Simulation summary

orthorhombic AgCuPtO4 in Imma, #74; r2SCAN+U; Ag magnetic moment: -0.16 Bohr magnetons; Cu magnetic moment: 0.54 Bohr magnetons; Pt magnetic moment: -0.14 Bohr magnetons
PbCrO3 in Pm-3m; r2SCAN+U; Pb magnetic moment: -0.04 Bohr magnetons; Cr magnetic moment: 1.96 Bohr magnetons; O magnetic moment: -0.10 Bohr magnetons [experiment: ordered moment 2.2 μB (cubic perovskite, powder, for Cr, neutron diffraction)]
rhombohedral Cr2Te3 in R-3, #148; r2SCAN+rVV10; Te magnetic moment: -0.20 Bohr magnetons
hcp Co in P63/mmc, #194; r²SCAN; Co magnetic moment: 1.89 Bohr magnetons [experiment: ordered moment 1.72 μB (for Co, 0 K, neutron diffraction)]
triclinic AgRhF6 in P-1, #2; r²SCAN; Ag magnetic moment: 0.46 Bohr magnetons; Rh magnetic moment: 0.69 Bohr magnetons
monoclinic GdAg3Cl6 in C2, #5; r2SCAN+rVV10; Gd magnetic moment: 6.94 Bohr magnetons
orthorhombic GdFe6Sn6 in Cmcm, #63; r²SCAN; Gd magnetic moment: -7.24 Bohr magnetons
triclinic TlGdI4 in P-1, #2; r2SCAN+rVV10; Gd magnetic moment: 7.02 Bohr magnetons
monoclinic CrP2O7 in P21/c, #14; r2SCAN+U; Cr magnetic moment: 1.75 Bohr magnetons
tetragonal FeCu2Zn in P4mm, #99; r²SCAN; Fe magnetic moment: 2.84 Bohr magnetons; Zn magnetic moment: -0.05 Bohr magnetons
tetragonal CaMg30CoO32 in P4/mmm, #123; r2SCAN+U; Co magnetic moment: 2.61 Bohr magnetons
tetragonal NiRhAu2 in P4mm, #99; r²SCAN; Ni magnetic moment: 0.95 Bohr magnetons; Rh magnetic moment: 0.92 Bohr magnetons